Computed values

We ran r2SCAN+rVV10 on BiNiTe (P3m1) and found that its absorption of a small sphere in water (400 to 700 nm) is 16 μm²/μm³ and its absorption of a small sphere in water (700 to 1350 nm) is 4.9 μm²/μm³.
When Ba2HfO2S2 (I4/mmm) (at 300 K) is calculated with r2SCAN, the median speed (heat carriers along the best direction) is 1.8 km/s and the median lifetime (heat carriers along the best direction) is 4.0 ps.
When K6HgSe4 (P63mc) is calculated with r2SCAN+rVV10 and r2SCAN, the electron Frohlich coupling is 1.80, the electron polaron binding is 38 meV, the electron polaron mass is 0.44 m_e, the hole Frohlich coupling is 4.39, the hole polaron binding is 97 meV and the mean longitudinal polar phonon is 21 meV.
When CsAgO2 (C2/c) is calculated with MACE-MPA-0 (machine-learned potential), the energy of formation is -0.80 eV/atom.
We ran r2SCAN+rVV10 with HSE06 band edges on Pb(111) (Fm-3m) deposited on HfO2(111) (Fm-3m) (remark: this method failed a lab check: a barrier's change between two metals on one substrate) and found that its electron barrier is 0.999 eV and its hole barrier is 4.43 eV.
We ran r2SCAN on HgIn2S4 thiospinel and found that its volume is 23.4 Å³/atom. In experiments on it, the volume is 22.57 Å³/atom (diffraction).
When Ag3AsO4 (C2/c, no. 15) is calculated with HSE06 + spin-orbit coupling, the undoped Seebeck coefficient (900 K) is -558 μV/K.
We ran r2SCAN + spin-orbit coupling on MnAl2Se2S2 (C2, no. 5) and found that its magnetic anisotropy constant is 0.021 MJ/m³ and its magnetic anisotropy energy is 0.022 meV per magnetic atom.
When SrEuH2Br2 (P4mm, no. 99) is calculated with r2SCAN, the electron mass (in the ab plane) is 0.48 m_e and the electron mass (along c) is 1.1 m_e.
When p-type conduction in Cd(H2PO3)2·H2O (P-1, no. 2) is calculated with r2SCAN + spin-orbit coupling, the highest power factor over relaxation time (300 K) is 9.0 ×10¹⁰ W/(m K² s), the highest power factor over relaxation time (600 K) is 13 ×10¹⁰ W/(m K² s) and the highest power factor over relaxation time (900 K) is 15 ×10¹⁰ W/(m K² s).
We ran r2SCANh on Rb4As2S5 (Cc, no. 9) and found that its mass that the first step takes up as O2 is 2.0 %.
When palladium gold telluride (Pd5AuTe) (P4/mmm, no. 123) is calculated with r2SCAN, the unscreened plasma energy of free electrons is 4.95 eV, the least unscreened plasma energy over polarisations is 4.58 eV, the lowest plasmon is 22.16 eV, the plasmonic quality −ε1/ε2 at 633 nm is 0.38, the sunlight absorbed by an opaque piece is 35 % and the daylight through a 10 nm film is 24 %.
When vanadium manganese phosphide (V2Mn12P7) (P-6, no. 174) is calculated with r2SCAN, the magnetisation is 0.21 T and the spin polarisation at Fermi level is -66 %.
We ran r2SCAN on the Sc-Ni-Cu compound Sc2Ni2Cu (P4/mbm, no. 127) and found that its colour CIELAB (L*) is 81, its colour CIELAB (a*) is 1, its colour CIELAB (b*) is 3 and its colour CIELAB (C*) is 3.
We ran r2SCAN on copper gallium fluoride (Cu2GaF6) (Pnnm, no. 58) and found that its bulk over shear modulus is 2.63, its longitudinal sound speed is 4.01 km/s, its transverse sound speed is 2.01 km/s, its mean sound speed is 2.26 km/s, its Debye temperature is 289 K and its minimum lattice thermal conductivity is 0.83 W/(m K).
When Sn4SeS3 (Pm) is calculated with HSE06, the calculated least direct gap is 1.44 eV, the calculated band gap with spin-orbit coupling is 1.00 eV and the calculated least direct gap with spin-orbit coupling is 1.40 eV. When SnS0.75Se0.25 (alloy, orthorhombic, Pnma) is measured, the smallest direct gap is 1.2 eV (film, UV-Vis transmission).
We ran r2SCAN+rVV10 with HSE06 band edges on GeO2(100) (P4_2/mnm) with a MgF2(101) (P4_2/mnm) overlayer and found that its valence offset (film less substrate) is -2.79 eV and its conduction offset (film less substrate) is 3.09 eV.
When the (10-10) surface of ordered CdTe0.2Se0.8 (P3m1, no. 156) (top layer Cd5Se5, then Cd5Te2Se3, from the bulk band edges) is calculated with HSE06, the surface ionization energy is 5.58 eV.
We ran r2SCAN+rVV10 on Ag2Cl6F (C2/c, no. 15) and found that its resistivity times mean free path along worst axis is 203 ×10⁻¹⁶ Ω m².
When Dy(0001) (P6_3/mmc)/MgB2(0001) (P6/mmm), lattice match 3 is calculated with r2SCAN+rVV10, the work of separation is 4.82 J/m² and the shortest distance across is 2.49 Å.
When a dilute Al solute in Zr6RhTe2 (P-62m) is calculated with r2SCAN (remark: it replaces Te; with a chemical potential of -2.42 eV for the replaced atom), the heat of solution from its element is -1.46 eV.
We ran r2SCAN on Na4Al3Ge3O12Br (P-43n, no. 218) and found that its vibrational free energy (50 K) is 72 meV/atom, its vibrational free energy (100 K) is 70 meV/atom, its vibrational free energy (200 K) is 60 meV/atom, its vibrational free energy (298 K) is 42 meV/atom, its vibrational free energy (600 K) is -47 meV/atom and its vibrational free energy (1000 K) is -219 meV/atom.
When calcium magnesium bismuth phosphide (CaMg2BiP) (P3m1, no. 156) is calculated with r2SCAN+rVV10 and r2SCAN, the largest shear thickness coupling k2 is 0.2 %, the largest clamped film e31f is 0.12 C/m² and the largest harvesting figure is 0.11 GPa.
When the Mn-Al compound MnAl5 (Pmma, no. 51) is calculated with r2SCAN, the shear modulus is 49.6 GPa, the Young's modulus is 125 GPa, the Poisson ratio is 0.26, the density is 3.43 g/cm³, the hydrostatic bulk modulus is 84.4 GPa and the universal anisotropy index is 0.49.